Q: What does PET-OMat-S (machine-learned potential) give for a two-dimensional structure of TaSe2 (tantalum diselenide) (ε_biax = +2% in plane)?
A: The wavenumber of the lowest-lying optical phonon at the Brillouin zone centre (negative if imaginary) is 129.3 1/cm.

Task: estimate the r2SCAN+rVV10 result for Li4CuCl5 [R3m].
Answer: heat of formation -1.80 eV atom⁻¹

Task: estimate the r2SCAN result for Pd2Rh2V [Cmcm].
Answer: magnetic moment 0.00 μ_B/atom

Task: estimate the HSE06 result for LiSiBO4 [I-4].
Answer: calculated smallest direct band-gap energy E_g,dir 9.04 eV

Task: estimate the HSE06 result for trigonal yttrium oxyfluoride.
Answer: calculated smallest direct band-gap energy E_g,dir 6.65 eV
Measurements on it find a band gap of 7.2 eV (powder).

Task: estimate the PBEsol result for Al3ScO6 [P-3m1].
Answer: low-frequency dielectric constant 14.4

Task: estimate the GW (G₀W₀@r2SCAN) result for Ba2AuN [R-3m] (start: r²SCAN).
Answer: calculated E_gap 0.95 eV

Task: estimate the LDA result for Y2C (diyttrium carbide) [R-3m] (biaxial ε_∥ = +4.5%, (0001) plane).
Answer: DOS within ~0.2 eV of E_F 1.116 states/eV per atom, average electron speed at the Fermi level 1.901 10⁵ m/s, strain energy per atom 51.09 meV per atom and average in-plane normal stress (+ tensile, − compressive) 7.610 GPa

Task: estimate the PBEsol result for Ba2In2O5 (barium indate) [Ima2] ([100] axis strained uniaxially by -2.25%).
Answer: calculated E_gap 1.03 eV
In the lab, Ba2In2O5 (Ima2) shows an optical gap of 2.94 eV (at an unstated temperature, by diffuse reflectance spectroscopy, on a polycrystal).

Q: What does r2SCAN+D4 give for Nb2NSe2 [P-3m1]?
A: The magnetic moment is 0.00 μ_B/atom.

Q: What does PBEsol give for beta1-trinickel silicide ([111] axis strained uniaxially by -1.6%) (remark: without LO-TO splitting)?
A: The maximum zone-center phonon frequency (no LO-TO splitting) is 346 1/cm.

Q: What does r2SCAN give for RbK7ZnSn [R3m]?
A: The mean atomic volume is 64.2 Å³ per atom.